According to r2SCAN+rVV10, the RbN3 (101)/SnO2 (100) interface has an interfacial work of separation of 0.745 J m⁻², a smallest cross-interface atomic separation of 2.22 Å and an interface dipole of -2.54 eV.

According to r2SCAN, a neutral Si vacancy (site 1 of 3) in La2Rh3GaSi4 (space group P-4m2) (30-atom cell, from the pure elements) has a formation energy of 1.9 eV.

According to PBEsol+DMFT, RuIn3 (space group P42/mnm) (+2% biaxial strain in the (110) plane) has a maximum PM-phase persistent d-shell moment of 0.000 μ_B and a largest instantaneous d-shell moment m_inst of 1.457 μ_B.

At the r2SCAN level, Tm3Ni6Ga2 (space group Im-3m) shows a Tm-5d N(EF) per eV per Tm atom of 0.59, a Ni-3d N(EF) per eV per Ni atom of 0.40, a Ga-4s N(EF) per eV per Ga atom of 0.033 and a Ga-4p N(EF) per eV per Ga atom of 0.54.

At the r2SCAN level, AuGaO2 (space group P63/mmc) shows a centroid of the Au-projected phonon DOS of 105 cm⁻¹, a centroid of the Ga-projected phonon DOS of 232 cm⁻¹ and a centroid of the O-projected phonon DOS of 475 cm⁻¹.

At the r2SCAN+rVV10 level, scandium oxysulfide (space group P-3m1) (using the Sc2O2Se cell parameters) shows a computed band gap of 2.1 eV.

At the r2SCAN+rVV10 level, Na3AcBi2S6 (space group C2/m) shows a distance to the convex hull of 0.0 meV atom⁻¹, a cohesive energy Ec of 3.87 eV atom⁻¹, a mass per unit volume of 5.09 g cm⁻³ and a formation energy with SOC of -1.239 eV atom⁻¹.

According to r2SCAN+rVV10, spinel Lu2CdSe4 has a vibrational contribution to the free energy at 50 K of 22 meV atom⁻¹, a vibrational contribution to the free energy at 100 K of 16 meV atom⁻¹, a vibrational contribution to the free energy at 200 K of -9 meV atom⁻¹, a vibrational contribution to the free energy at 298 K of -46 meV atom⁻¹, a vibrational contribution to the free energy at 600 K of -203 meV atom⁻¹ and a vibrational contribution to the free energy at 1000 K of -472 meV atom⁻¹.

According to r2SCAN, a dilute Ni solute in MnFe3Si4 (space group R3) has a heat of solution of nickel on the iron sublattice of -0.68 eV, a Fe-site substitutional solution enthalpy of Ni at solute saturation of 0.10 eV and a volume change per Ni atom substituting for Fe of -0.8 Å³.

According to RPA@PBEsol, Co2FeSi (space group Fm-3m) (remark: doubtful: it includes the strain energy of another functional's geometry) has an E_f of -0.3 eV atom⁻¹. Experiment gives Co2FeSi (Fm-3m) a formation enthalpy of -154 kJ/mol, or -0.398 eV/atom (powder, 298 K, high-temperature direct synthesis calorimetry).

According to r2SCAN+rVV10, KGdTe2 (space group R-3m) has a Weiss constant θ of -7.7 K.

At the r2SCAN level, La2Cu3Zn5 (space group P-4m2) shows a shortest Cu–Cu distance of 2.45 Å, a first-neighbor distance r(Cu–Zn) of 2.45 Å, a shortest Zn–Zn distance of 2.55 Å and a first-neighbor distance r(La–Cu) of 3.22 Å.

According to r2SCAN+rVV10 with HSE06 band edges, P4/nmm TaMoN(001) on Pnma Sr3GeO(010) (remark: this method failed a lab check: a barrier's change between two metals on one substrate) has an electron barrier height of 0.65 eV and a hole barrier height of 0.01 eV.

According to r2SCAN, P on C's site next to a vacancy of C in C (space group Fd-3m) has a pairing energy (isolated defects minus complex) for P_C• + v_C× → (P_C-v_C)• of 3.88 eV, a pairing energy (isolated defects minus complex) for P_C• + v_C′ → (P_C-v_C)× of 5.74 eV and a pairing energy (isolated defects minus complex) for P_C• + v_C′′ → (P_C-v_C)′ of 9.29 eV.

At the HSE06 level, the point defect N_O in KScO2 (space group R-3m) (remark: further charges may be stable) shows an E(+3/+2) - E_VBM of 0.29 eV, an E_CBM - E(+3/+2) of 5.07 eV, an E(+2/0) - E_VBM of 1.32 eV, an E_CBM - E(+2/0) of 4.04 eV, an E(0/−1) - E_VBM of 2.19 eV and an E_CBM - E(0/−1) of 3.17 eV.

According to r2SCAN+rVV10, NpOBr (space group R-3m) has a magnetic moment of 0.0 μB per atom.